Q: What does r²SCAN give for MnGaB (Cmmm, no. 65)?
A: The Mn a-axis RMS displacement at 298 K is 0.061 Å, the root mean square displacement (RMSD) of Mn along the crystallographic b axis at 298 K is 0.064 Å, the root-mean-square displacement of manganese along the c axis at 298 K is 0.061 Å, the Ga a-axis RMS displacement at 298 K is 0.093 Å, the root mean square displacement (RMSD) of Ga along the crystallographic b axis at 298 K is 0.068 Å and the root-mean-square displacement of gallium along the c axis at 298 K is 0.096 Å.

Task: estimate the r²SCAN result for MgZr3C (Pm-3m, no. 221).
Answer: lowest optical phonon frequency at Γ (imaginary shown as negative) 176.6 cm⁻¹

Task: estimate the r²SCAN result for Ti10Ga6N (P-31m, no. 162).
Answer: centroid of the Ti-projected phonon DOS 218 cm⁻¹, centroid of the Ga-projected phonon DOS 176 cm⁻¹ and centroid of the N-projected phonon DOS 443 cm⁻¹

Task: estimate the r²SCAN result for AlH3 (Cmcm).
Answer: volume 9.8 A^3/atom
As measured, AlH3 (Pnnm) has a volume of 9.52 Å³/atom (293 K, diffraction).

Q: What does r2SCAN with HSE06 band edges give for As vacancy in CdGaAsS (R3m) (remark: further charges may be stable)?
A: The zero-phonon line for hole capture in charge state +2 is 0.72 eV, the relaxation energy E_rel (hole capture, initial charge +2) is 0.79 eV, the ⟨ħω⟩ (h⁺ capture, initial q = +2) is 14 meV, the lower-bound Huang-Rhys factor for capture of a hole by the defect with charge +2 is 57.2 and the classical barrier for nonradiative hole capture in charge state +2 is 0.00 eV.

Task: estimate the r2SCAN+U result for ahlfeldite (NiSeO3·2H2O).
Answer: incompressibility 55 GPa

Task: estimate the r²SCAN result for YRuO3 (Pnma, no. 62).
Answer: net magnetisation per magnetic atom with non-collinear spins allowed 0.00 μB

Task: estimate the r²SCAN result for GeN (Pnnm, no. 58).
Answer: highest zone-center phonon frequency of the computed cell 869.0 cm⁻¹

Task: estimate the HSE06 + spin-orbit coupling result for holes in Zn2OSe (I-42d, no. 122).
Answer: peak thermoelectric power factor per relaxation time at 300 K 18 ×10¹⁰ W/(m K² s), peak thermoelectric power factor per relaxation time at 600 K 37 ×10¹⁰ W/(m K² s) and peak thermoelectric power factor per relaxation time at 900 K 48 ×10¹⁰ W/(m K² s)

Q: What does r²SCAN give for Ni2NbIn (Fm-3m, no. 225)?
A: The formation energy is -0.20 eV atom⁻¹.

Task: estimate the r2SCAN+rVV10 result for Rb3MgNp3S8 (C2/m, no. 12).
Answer: modulus of the Np atomic spin moment with SO coupling 3.04 μB and total spin moment M_spin with spin–orbit coupling (SOC) 9.60 μB per formula unit

Task: estimate the r²SCAN result for Sc6Ga2CO (Fm-3m, no. 225).
Answer: Bader volume averaged over Sc sites 12.0 Å³, Bader volume averaged over Ga sites 34.9 Å³, Bader volume averaged over C sites 16.5 Å³ and Bader volume averaged over O sites 12.2 Å³

Q: What does r2SCAN shifted to the HSE06 gap give for Li3Co2H9 (P63/mmc)?
A: The long-wavelength index of refraction is 1.99, the ε_inf is 3.96, the n(589 nm) is 2.05, the long-wavelength Δn is 0.157, the refractive-index anisotropy at 589 nm is 0.166 and the Abbe number Vd is 21.

Task: estimate the r2SCAN+rVV10 result for Cu2CdSnTe4(101) on RbBr(110).
Answer: ideal work of separation (W_sep) 0.33 J/m2, shortest interatomic distance across the interface 2.74 Å and interfacial dipole 1.49 eV

Q: What does r²SCAN give for Nb2Zn3Ga3 (Pmmm, no. 47)?
A: The average Nb Bader charge is 0.75 e, the average Zn Bader charge is -0.18 e and the average Ga Bader charge is -0.32 e.

Q: What does r²SCAN give for Lu3Pd5 (Cmcm, no. 63)?
A: The interband part of Im ε(ω) at a photon energy of 0.5 eV is 65, the interband part of Im ε(ω) at a photon energy of 0.75 eV is 36, the interband part of Im ε(ω) at a photon energy of 1 eV is 31, the interband part of Im ε(ω) at a photon energy of 1.25 eV is 28, the interband part of Im ε(ω) at a photon energy of 1.5 eV is 21 and the interband part of Im ε(ω) at a photon energy of 2 eV is 15.

Q: What does r2SCAN+U+rVV10 shifted to the HSE06 gap give for ordered Cs0.5Rb0.5FeCl4 (C2/m, no. 12)?
A: The refractive index along the a axis at 589 nm is 1.72, the real part of the refractive index for E ∥ b at 589 nm is 1.74 and the index of refraction along c at a wavelength of 589 nm is 1.75.

Q: What does r²SCAN give for YPd2Au8 (C2/m, no. 12)?
A: The average interband ε₂ between 800 and 2500 nm is 41.

Q: What does r²SCAN give for Li2AuBi (F-43m, no. 216)?
A: The C_abs/V of a small sphere in water (400–700 nm) is 11 μm²/μm³ and the C_abs/V of a small sphere in water (700–1350 nm) is 7.8 μm²/μm³.

Task: estimate the r²SCAN result for La12Ni5Sn (Immm, no. 71).
Answer: average La Bader charge 0.79 e, average Ni Bader charge -1.51 e and average Sn Bader charge -1.95 e

Task: estimate the r²SCAN result for NbRhPtCu (I-4m2, no. 119).
Answer: DOS(EF) 0.41 per eV per atom

Q: What does r2SCAN with HSE06 band edges give for Nb on In's site in InNbO4 (P2/c)?
A: The (+2/+1) CTL above the VBM is 3.68 eV and the (+1/0) CTL above the VBM is 4.08 eV.

Q: What does r2SCAN with HSE06 band edges give for an oxygen vacancy defect in BaAg2O2 (I4_1/amd, no. 141) (μi fixed by the host's decomposition phases)?
A: The formation energy in the -4 charge state with the Fermi level at the valence band maximum is 14.48 eV.

Task: estimate the PBEsol result for ordered MnCd0.5Zn0.5O2 (I-42m, no. 121) (remark: not the ground state).
Answer: volumetric mass density 5.488 g/cm³, average nearest-neighbor distance ⟨dNN⟩ 2.016 Å, a 4.779 Å, unit cell dimension c 9.320 Å and mean distance between the manganese site and the 4 closest atoms 2.025 Å

Task: estimate the Boltzmann transport at a constant relaxation time (r2SCAN's bands fitted to HSE06's, with spin-orbit coupling) result for Li2BaSiTe4 (I-42m) (temperature: 300, bands: hse06, doping: 19).
Answer: p-type Seebeck coefficient S (10¹⁹ cm⁻³, 300 K, CRTA) 223 μV K⁻¹, hole conductivity effective mass at 300 K and a carrier concentration of 10¹⁹ cm⁻³ 0.56 m_e, p-type complexity factor Nv*K* at 300 K and p = 10¹⁹ cm⁻³ 0.9, peak thermoelectric power factor (PF) for holes at 300 K with a constant relaxation time of 10 fs 3.0 μW/(cm K²), maximum p-type power factor along the best axis at 300 K (τ = 10 fs) 3.5 μW/(cm K²) and p-type power factor anisotropy at 300 K (best-axis peak over worst-axis value at the same doping) 1.8

Task: estimate the r2SCAN+rVV10 result for the Ir(111)/CaO(110) interface (remark: this method failed a lab check: a work of adhesion's change between two substrates).
Answer: separation work 1.73 J/m2, work of adhesion (capped at twice the metal surface energy) 1.73 J/m2 and wetting angle θ 114 deg

Task: estimate the BEEF-vdW result for B20 chromium monogermanide (remark: doubtful).
Answer: volume 13.6 A^3/atom

Task: estimate the r2SCAN with HSE06 band edges result for Ti3Ga on AlGaAs2(001) (remark: this method failed its lab check).
Answer: electron Schottky barrier 0.77 eV and hole Schottky barrier 0.97 eV

Task: estimate the r²SCAN result for C on O's site next to Hf on Ga's site in β-Ga2O3 (C2/m) (remark: the host may rearrange around C_O–Hf_Ga(+2)).
Answer: (+2/+1) CTL above the VBM 1.09 eV

Q: What does r²SCAN give for Y8C5 (C2/m, no. 12)?
A: The formation energy relative to the convex hull is 56 meV per atom, the atomization energy per atom is 5.84 eV atom⁻¹ and the volumetric mass density is 4.71 g/cm³.

Task: estimate the r2SCAN+rVV10 result for Nb2Ni3P4 (Pnma, no. 62).
Answer: volumetric mass density 6.42 g/cm³, signed distance to the hull of all other phases (positive above) 78 meV per atom, atomization energy per atom 5.44 eV atom⁻¹ and electronic DOS g(EF) 0.60 per eV per atom

Q: What does HSE06 + spin-orbit coupling give for holes in PtAs2 (Pa-3)?
A: The S (900 K, doping 1e+18 cm⁻³) is 170 μV K⁻¹, the S (900 K, doping 1e+19 cm⁻³) is 448 μV K⁻¹, the S (900 K, doping 1e+20 cm⁻³) is 284 μV K⁻¹ and the S (900 K, doping 1e+21 cm⁻³) is 121 μV K⁻¹.